{"formula": "orthorhombic caesium iodide", "sg": "Cmcm", "case": "temperature: 300", "xc": "PET-OMAD, anharmonic (SCPH) (on a structure that the potential relaxed and DFT didn't)", "lowest static mode wavenumber in the superlattice at 300 K from SCPH using a machine-learned force field [cm⁻¹]": 7, "lowest static phonon frequency among unit-cell-doubling modes at 300 K from SCPH using a machine-learning interatomic potential [cm⁻¹]": 8, "SCPH anharmonicity score at 300 K computed with a machine-learned interatomic potential": 0.47, "vibrational free energy at 300 K from SCPH with a machine-learned potential [meV/atom]": -119.8, "temperature above which the structure is dynamically stable by SCPH with a machine-learning interatomic potential [K]": 0.0}
{"formula": "monoclinic Be4Ni2Zr3", "sg": "C2/m", "xc": "DFT (r2SCAN)", "bulk elastic modulus [GPa]": 130}
{"formula": "rhombohedral Mg2AsI", "sg": "R-3m", "xc": "GW (G₀W₀@r2SCAN)", "computed energy gap [eV]": 1.8}
{"formula": "tetragonal ordered K0.25Li0.75I", "sg": "I-42m", "xc": "DFT (r2SCAN)", "magnetic moment per atom [μ_B/atom]": 0.0}
{"formula": "tetragonal Re4PrB4", "sg": "P42/n", "xc": "DFT-PBE", "average volume per atom [Å³/atom]": 13}
{"formula": "trigonal Ir7Co2C", "sg": "P-3m1", "xc": "DFT (r2SCAN)", "formation energy per atom [eV per atom]": 0.1}
{"formula": "tetragonal ScGe2NbO8", "sg": "I-4", "xc": "HSE03", "computed energy gap [eV]": 4.2}
{"formula": "monoclinic SnTaSi8C10", "sg": "Pm", "xc": "DFT-PBE", "density of states within about 0.4 eV of the Fermi energy [states/eV per atom]": 0.149, "enthalpy of mixing ΔH_mix from the R3m end members SnSi4C5 and TaSi4C5 [meV/atom]": 8.069}
{"formula": "BaAu2Se2", "sg": "I41/amd", "xc": "hybrid DFT (HSE06)", "computed minimum direct band gap [eV]": 2.23}
{"formula": "orthorhombic FeNi3O4", "sg": "Fmmm", "xc": "r2SCAN+U", "average volume per atom [Å³/atom]": 9}
{"formula": "cubic AlNi2Si", "sg": "Fm-3m", "xc": "DFT (r2SCAN)", "magnetic moment per atom [μ_B/atom]": 0.0}
{"formula": "trigonal CrSrTeO6", "sg": "P312", "xc": "DFT (r2SCAN)", "calculated density [g/cm3]": 4.93, "formation energy ΔEcp relative to the most competing phases [meV/atom]": 13, "cohesive energy (E_coh) [eV per atom]": 4.79}
{"formula": "monoclinic Fe2K3Br2Cl7", "sg": "C2", "xc": "r2SCAN+U+rVV10", "formation energy per atom [eV per atom]": -1.5}
{"formula": "cubic Bi12Os4Ba", "sg": "Im-3", "xc": "a learned potential, quasi-harmonic to first order, on a structure that the potential relaxed and DFT didn't", "αL (directional avg., 300 K, ML potential) [10⁻⁶/K]": 9.4, "mean αL (ML potential, 300–1000 K) [10⁻⁶/K]": 9.6, "average Grüneisen parameter at 300 K from a machine-learning potential": 1.60, "constant-volume temperature derivative of pressure at 300 K from a machine-learned force field [MPa/K]": 2.40, "linear thermal expansion coefficient along the a axis at 300 K from a machine-learning potential [10⁻⁶/K]": 9.4, "linear thermal expansivity parallel to b at T = 300 K (machine-learned force field) [10⁻⁶/K]": 9.4}
{"formula": "zinc monoselenide", "xc": "AM05", "computed lowest direct band-gap energy E_dir [eV]": 1.391, "observed": "band gap = 2.7 eV (zincblende, 298 K)"}
{"formula": "Y3MgRu2", "sg": "P4/mmm", "xc": "DFT (r2SCAN)", "calculated density [g/cm3]": 6.04, "formation energy ΔEcp relative to the most competing phases [meV/atom]": -4, "cohesive energy (E_coh) [eV per atom]": 4.75, "DOS at the Fermi level [per eV per atom]": 0.59}
{"formula": "AlB2-type zirconium boride", "xc": "DFT-PBEsol", "density of states within about 0.2 eV of the Fermi energy [states/eV per atom]": 0.104, "intraband plasma frequency ωp (isotropic average) [eV]": 4.448, "free-carrier plasma energy in the ab plane [eV]": 4.524, "ωp ∥ c [eV]": 4.293, "direction-averaged ρλ [10⁻¹⁶ Ω m²]": 22.83, "basal-plane resistivity scaling figure of merit (ρ0λ) [10⁻¹⁶ Ω m²]": 22.03}
{"formula": "tetragonal PdAgRb2Cl5", "sg": "I4mm", "xc": "a calculation of effective masses (r2SCAN on HSE06's structure, without spin-orbit coupling)", "mean hole effective mass mh* [mₑ]": 1.23, "DOS effective mass of electrons mde [mₑ]": 2.39, "smallest principal value of the conduction-band effective mass tensor [mₑ]": 0.98, "electron effective mass in the heaviest direction [mₑ]": 5.44, "energy of the next band above the CBM at the same k-point, relative to the CBM [eV]": 3.59, "valence-band DOS effective mass [mₑ]": 1.52}
{"formula": "monoclinic TlRb3F6", "sg": "P21/c", "xc": "DFT (r2SCAN)", "magnetic moment per atom [μ_B/atom]": 0.0}
{"formula": "cubic PaS", "sg": "Fm-3m", "xc": "DFT-PBEsol", "calculated density [g/cm3]": 10.83, "DOS at the Fermi level [per eV per atom]": 1.97}
{"formula": "nickel dibromide", "case": "two-dimensional crystal, bilayer, parallel stacking, Br over Ni", "xc": "DFT-PBE", "maximum atom-resolved spin moment [Bohr magnetons]": 1.406}
{"formula": "tetragonal MgNaAs", "sg": "P4/nmm", "xc": "PET-OMAD-S+D3(BJ) (machine-learned potential)", "formation energy per atom [eV per atom]": -0.6}
{"formula": "A15 AuTa3", "sg": "Pm-3n", "xc": "DFT-PBEsol", "bulk elastic modulus [GPa]": 221}
{"formula": "tetragonal ThLa2O4Cl2", "sg": "I4/mmm", "xc": "hybrid DFT (HSE06)", "computed energy gap [eV]": 5.8}
{"formula": "tetragonal ZnCa2N2", "sg": "I4/mmm", "xc": "PBE+D3(BJ)", "computed lowest direct band-gap energy E_dir [eV]": 1.087, "observed": "smallest direct gap = 1.9 eV (crystalline ZnCa2N2, powder)"}
{"formula": "β-trimagnesium diarsenide", "xc": "DFT-PBE", "bulk elastic modulus [GPa]": 53}
{"formula": "monoclinic CsPH2", "sg": "P21/m", "xc": "G₀W₀@r2SCAN", "computed direct–fundamental quasiparticle gap difference (G₀W₀, electron–hole interaction neglected) [eV]": 0.00}
{"formula": "CdSn2Se3", "sg": "P-3m1", "xc": "DFT (r2SCAN)", "calculated density [g/cm3]": 6.27, "formation energy ΔEcp relative to the most competing phases [meV/atom]": 76, "cohesive energy (E_coh) [eV per atom]": 3.01}
{"formula": "tetragonal Co2Lu", "sg": "I41/amd", "xc": "DFT (r2SCAN)", "largest atom-resolved magnetic moment [Bohr magnetons]": 1.54, "magnetization [T]": 0.60, "absolute value of the spin polarization at EF [%]": 66, "energy by which FM order is favored over the best competing order [meV per magnetic atom]": 62}
{"formula": "rhombohedral VTiO3", "sg": "R3c", "xc": "DFT-PBEsol", "remark": "not the ground state; doubtful: the moment doesn't fit the electron count, so bands are partly filled on this k-mesh", "maximum atom-resolved spin moment [Bohr magnetons]": 1.010}
{"formula": "orthorhombic BeZnS2", "sg": "Pmc21", "xc": "DFT-PBE", "calculated density [g/cm3]": 3.35, "formation energy ΔEcp relative to the most competing phases [meV/atom]": 28, "cohesive energy (E_coh) [eV per atom]": 3.66}
{"formula": "monoclinic ordered SiTe0.5Se1.5", "sg": "C2", "xc": "DFT (r2SCAN)", "formation energy per atom [eV per atom]": -0.4}